Computed values

r²SCAN run on orthorhombic Ba3Zn2Al2 (Pbcm) finished: V/N = 31 Å³ per atom
HSE06 run on CaZr0.125Sn0.875O3 (Pnma), random alloy finished: calculated Eg^SOC = 4.51 eV, calculated minimum direct band gap = 4.68 eV
r2SCAN+U run on FeGaO3 (P63/mmc) finished: K0 = 201 GPa; vs experimental value: FeGaO3 (R3c): bulk modulus = 223 GPa (powder, synchrotron X-ray diffraction in a diamond anvil cell)
r2SCAN+rVV10 run on orthorhombic FrGaP (Immm) finished: absorption cross section per unit volume of a small sphere in water from 400 to 700 nm = 6.0 μm²/μm³, absorption cross section per unit volume of a small sphere in water from 700 to 1350 nm = 3.3 μm²/μm³